Calculated properties

Yb$_{2}$Pd$_{3}$Ge$_{5}$ in Ibam by r²SCAN => energy above hull (E$_{hull}$) 4 meV per atom, E$_{coh}$ 4.24 eV/atom, N(E$_{F}$) 0.48 per eV per atom, bare electronic specific heat coefficient γ 11.3 mJ/(mol K²), ρ$_{calc}$ 9.22 g/cc, E$_{form}$ (SOC) -0.662 eV/atom [observed: density 9.23 g/cm³ (U2Co3Si5 type, 298 K, X-ray density, powder XRD Rietveld)]
ScTaAl in P4/nmm by r²SCAN => energy above hull (E$_{hull}$) 95 meV per atom, E$_{coh}$ 5.44 eV/atom, N(E$_{F}$) 0.50 per eV per atom, bare electronic specific heat coefficient γ 3.54 mJ/(mol K²), ρ$_{calc}$ 6.95 g/cc, E$_{form}$ (SOC) -0.242 eV/atom
TiCu$_{4}$ZnIn$_{2}$ in P4/mmm by r²SCAN => energy above hull (E$_{hull}$) 72 meV per atom, E$_{coh}$ 3.38 eV/atom, N(E$_{F}$) 0.30 per eV per atom, bare electronic specific heat coefficient γ 5.60 mJ/(mol K²), ρ$_{calc}$ 8.35 g/cc
SrPdSb in P-6m2 by ab initio molecular dynamics (r2SCAN+rVV10, at a learned potential's melting point) => latent heat of fusion (AIMD) 59.7 kJ/mol, ΔV$_{fus}$/V$_{solid}$ 3.9 %, volume of the solid at the calculated melting point from ab initio molecular dynamics 28.36 A^3/atom, ρ$_{liq}$ at the calculated T$_{m}$ (AIMD) 5.93 g/cc, atom-averaged self-diffusivity of the melt at the predicted melting point from first-principles molecular dynamics 0.7 10⁻⁵ cm²/s, electronic density of states at the Fermi energy, N(E$_{F}$), in the molten state at the predicted melting temperature (ab initio MD) 0.42 per eV and atom
kotulskite (PdTe) in P63/mmc by PBEsol+DMFT => Sommerfeld coefficient 2.734 mJ/(mol K²) [observed: Sommerfeld coefficient 6.3 mJ/(mol K²) (below 10 K, from the heat capacity, on a polycrystal)]
Al2CrO5 in C2/c by r2SCAN+U => vib. entropy (50 K) 1.6 J/(mol K), vib. entropy (100 K) 11.2 J/(mol K), vib. entropy (200 K) 50.4 J/(mol K), vib. entropy (298 K) 94.4 J/(mol K), vib. entropy (600 K) 204.8 J/(mol K), vib. entropy (1000 K) 300.0 J/(mol K)
Ta$_{3}$Nb$_{2}$Pt in P4/mmm by r²SCAN => energy above hull (E$_{hull}$) 95 meV per atom, E$_{coh}$ 7.31 eV/atom, N(E$_{F}$) 0.77 per eV per atom, bare electronic specific heat coefficient γ 10.92 mJ/(mol K²), ρ$_{calc}$ 14.6 g/cc, E$_{form}$ (SOC) -0.245 eV/atom
AlCu₂Cl₆ in #72 by r2SCAN+rVV10 => energy above hull (E$_{hull}$) 47 meV per atom, E$_{coh}$ 3.40 eV/atom, N(E$_{F}$) 0.37 per eV per atom, bare electronic specific heat coefficient γ 7.92 mJ/(mol K²), ρ$_{calc}$ 2.78 g/cc
FeAl2Si in P63/mmc by PBEsol+DMFT => Sommerfeld coefficient 3.696 mJ/(mol K²)
ScPdAs$_{2}$ in P4/nmm by PBEsol+DMFT => Sommerfeld coefficient 5.224 mJ/(mol K²)
Ta$_{3}$GeB$_{2}$ in P6$_{3}$/mmc by r²SCAN => energy above hull (E$_{hull}$) 91 meV per atom, E$_{coh}$ 7.30 eV/atom, N(E$_{F}$) 0.38 per eV per atom, bare electronic specific heat coefficient γ 5.46 mJ/(mol K²), ρ$_{calc}$ 12.77 g/cc, E$_{form}$ (SOC) -0.620 eV/atom
CuMoO4-III in P-1 by r²SCAN => vib. entropy (50 K) 6.6 J/(mol K), vib. entropy (100 K) 27.0 J/(mol K), vib. entropy (200 K) 72.6 J/(mol K), vib. entropy (298 K) 112.2 J/(mol K), vib. entropy (600 K) 200.4 J/(mol K), vib. entropy (1000 K) 272.4 J/(mol K) [observed: standard entropy 31.5 cal/(mol K) (298 K)]
Ca$_{4}$Cu$_{4}$Si$_{3}$ in Cmcm by r²SCAN => energy above hull (E$_{hull}$) 4 meV per atom, E$_{coh}$ 3.84 eV/atom, N(E$_{F}$) 0.33 per eV per atom, bare electronic specific heat coefficient γ 8.5 mJ/(mol K²), ρ$_{calc}$ 3.83 g/cc
AuAsTe in Cm by r2SCAN+rVV10 => energy above hull (E$_{hull}$) 63 meV per atom, E$_{coh}$ 3.12 eV/atom, N(E$_{F}$) 0.32 per eV per atom, bare electronic specific heat coefficient γ 2.25 mJ/(mol K²), ρ$_{calc}$ 9.05 g/cc, E$_{form}$ (SOC) 0.006 eV/atom
BaVNiP2 in I-4m2 by PBEsol+DMFT => Sommerfeld coefficient 28.305 mJ/(mol K²)
CoNi$_{2}$(0001) surface in P-3m1, 6.0 Å thick film by PBEsol+DMFT => Sommerfeld coefficient 94.65 mJ/(mol K²)
Fe3B in Pnma by PBEsol+DMFT => Sommerfeld coefficient 43.92 mJ/(mol K²)
Pt$_{3}$Ni(110) surface in Pmmm, 6.6 Å thick film by PBEsol+DMFT => Sommerfeld coefficient 42.56 mJ/(mol K²)
Ce$_{2}$PtSi$_{2}$ in C2/m by r²SCAN => energy above hull (E$_{hull}$) 5 meV per atom, E$_{coh}$ 5.62 eV/atom, N(E$_{F}$) 0.88 per eV per atom, bare electronic specific heat coefficient γ 10.35 mJ/(mol K²), ρ$_{calc}$ 7.82 g/cc, E$_{form}$ (SOC) -1.019 eV/atom
Nb5PdAu4 in P4/mmm by r²SCAN => energy above hull (E$_{hull}$) 68 meV per atom, E$_{coh}$ 5.16 eV/atom, N(E$_{F}$) 0.73 per eV per atom, bare electronic specific heat coefficient γ 17.2 mJ/(mol K²), ρ$_{calc}$ 13.19 g/cc, E$_{form}$ (SOC) -0.201 eV/atom
Hf$_{3}$Mn$_{2}$Ru in Cmmm by r²SCAN => energy above hull (E$_{hull}$) 88 meV per atom, E$_{coh}$ 5.60 eV/atom, N(E$_{F}$) 0.52 per eV per atom, bare electronic specific heat coefficient γ 7.32 mJ/(mol K²), ρ$_{calc}$ 12.48 g/cc, E$_{form}$ (SOC) -0.307 eV/atom
Sc$_{3}$CrAl$_{3}$Si$_{2}$ in P-62m by r²SCAN => energy above hull (E$_{hull}$) 25 meV per atom, E$_{coh}$ 4.55 eV/atom, N(E$_{F}$) 0.30 per eV per atom, bare electronic specific heat coefficient γ 6.39 mJ/(mol K²), ρ$_{calc}$ 3.47 g/cc
Mg$_{2}$Co$_{5}$NiB$_{2}$ in P4/mbm by r²SCAN => energy above hull (E$_{hull}$) 126 meV per atom, E$_{coh}$ 4.45 eV/atom, N(E$_{F}$) 0.55 per eV per atom, bare electronic specific heat coefficient γ 13.0 mJ/(mol K²), ρ$_{calc}$ 6.67 g/cc
TiVN in P4/nmm by PBEsol+DMFT => Sommerfeld coefficient 4.971 mJ/(mol K²)
Sc$_{4}$Fe$_{7}$Ge$_{6}$ in Im-3m by r²SCAN => energy above hull (E$_{hull}$) 110 meV per atom, E$_{coh}$ 4.59 eV/atom, N(E$_{F}$) 0.60 per eV per atom, bare electronic specific heat coefficient γ 24.1 mJ/(mol K²), ρ$_{calc}$ 6.65 g/cc
Sc$_{3}$Rh$_{2}$Si$_{4}$ in Pnma by r²SCAN => energy above hull (E$_{hull}$) 0.0 meV per atom, E$_{coh}$ 5.64 eV/atom, N(E$_{F}$) 0.40 per eV per atom, bare electronic specific heat coefficient γ 8.37 mJ/(mol K²), ρ$_{calc}$ 5.13 g/cc
ZnIn2Te3S in P1 by r2SCAN+rVV10 => Cv (T = 50 K) 76.3 J/(mol K), Cv (T = 100 K) 127.4 J/(mol K), Cv (T = 200 K) 158.9 J/(mol K), Cv (T = 298 K) 167.3 J/(mol K), Cv (T = 600 K) 172.9 J/(mol K), Cv (T = 1000 K) 173.6 J/(mol K)
Sc2MgRh3 in P-3m1 by r²SCAN => energy above hull (E$_{hull}$) 6 meV per atom, E$_{coh}$ 5.28 eV/atom, N(E$_{F}$) 0.30 per eV per atom, bare electronic specific heat coefficient γ 4.26 mJ/(mol K²), ρ$_{calc}$ 7.35 g/cc
W3C2 in Amm2 by PET-MAD, harmonic, on a structure that the potential relaxed and DFT didn't => ω$_{upper}$/ω$_{lower}$ of the lowest phonon gap (MLIP, 1 if none) 1.89, zero-point vibrational energy (ZPVE) from a machine-learning interatomic potential 62.3 meV per atom, vibrational contribution to the entropy at T = 298 K (ML potential) 107.5 J/(mol K)
WCr(001) surface in Imma, 8.5 Å thick film by PBEsol+DMFT => Sommerfeld coefficient 6.440 mJ/(mol K²)
Pd$_{2}$AgAu$_{5}$ in Pbam by r²SCAN => energy above hull (E$_{hull}$) 3 meV per atom, E$_{coh}$ 3.63 eV/atom, N(E$_{F}$) 0.30 per eV per atom, bare electronic specific heat coefficient γ 5.76 mJ/(mol K²), ρ$_{calc}$ 16.15 g/cc, E$_{form}$ (SOC) -0.108 eV/atom
CdGeAsP in I2$_{1}$2$_{1}$2$_{1}$ by r²SCAN => Cv (T = 50 K) 30.0 J/(mol K), Cv (T = 100 K) 57.6 J/(mol K), Cv (T = 200 K) 83.6 J/(mol K), Cv (T = 298 K) 91.6 J/(mol K), Cv (T = 600 K) 97.6 J/(mol K), Cv (T = 1000 K) 98.8 J/(mol K)